* BeSnPAs (I212121): PBEsol calculated E_gap 0.58 eV
* TaPt2 (I4/mmm), (110) surface, 11.9-Å-thick slab: HSE06 calculated E_gap 0.00 eV
* Ba2TaO4 (I4/mmm): HSE06 calculated E_gap 0.00 eV
* GaAlAsSb (Pmc21): PBEsol calculated E_gap 0.15 eV
* C6H2F4 (P21/c): HSE06 calculated E_gap 4.94 eV
* Y2Mo2C3 (C2/m): PBEsol+DMFT calculated E_gap 0.00 eV
* Cs2NaCl3 (Cmcm): HSE06 calculated E_gap 6.23 eV
* CsNaPdH2 (I4mm), +0.75% equibiaxial strain in (001): HSE12s calculated E_gap 0.79 eV
* MgZn2-type KAg2, (10-10) surface, 9.9-Å-thick slab: PBEsol calculated E_gap 0.00 eV
* Mg4RhNi (I422): HSE06 calculated E_gap 0.00 eV
* RbErP2Se7 (C2): HSE06 (remark: 4f levels left out) calculated E_gap 2.28 eV
* MgZnO2 (Cmmm), at 4.5 GPa: HSE06 calculated E_gap 3.85 eV; vs expt.: MgZnO2 (alloy, P63mc): band gap 4.5 eV (film)
* Rb2SiBrCl5 (I4mm): HSE06 calculated E_gap 3.84 eV
* alpha-AlO(OH): r2SCAN+rVV10 calculated E_gap 6.63 eV
* LaCuSi (I-4m2): HSE06 calculated E_gap 0.00 eV
* Ca2Pt2Pb (C2/c): r2SCAN calculated E_gap 0.00 eV